Compound & Space group & Case & Theory & Volume [Å³ per atom] & lab value \\
\hline
CrPdAgAu intermetallic & Pmmm & - & r2SCAN & 16.2 & - \\
Ca2Ge4Se3S3 & P2/m & - & HISS & 22.6 & - \\
La$_2$InBi$_4$ intermetallic & P$\bar{4}$m2 & - & r²SCAN+rVV10 & 32.7 & - \\
Ti2Mo2GeSi & P4mm & - & HISS & 15.3 & - \\
Nb3MoSe2Te6 & P3m1 & - & rev-vdW-DF2 & 25.0 & - \\
K$_3$AgH$_4$ (potassium silver hydride) & Imm2 & - & r2SCAN & 19.5 & - \\
magnesium bromide & R$\bar{3}$m & - & LDA & 25.2 & - \\
Y2S2Se & Imm2 & - & MACE-MPA-0+D3(BJ) (machine-learned potential) & 26.1 & - \\
Sr$_2$AsCl & R$\bar{3}$m & +2% (0001) biaxial strain & PBEsol+D3 & 29.9 & - \\
V$_2$Cu$_2$AlIn intermetallic & P4mm & 1/1 SL & r2SCAN & 14.3 & - \\
Cr3Rh3Ir2 & Immm & - & r2SCAN & 13.7 & - \\
palladium(II) selenide & P4$_2$/mmc & - & LDA & 20.8 & PdSe (P42/mbc): volume = 19.50 Å³/atom (153 K, diffraction) \\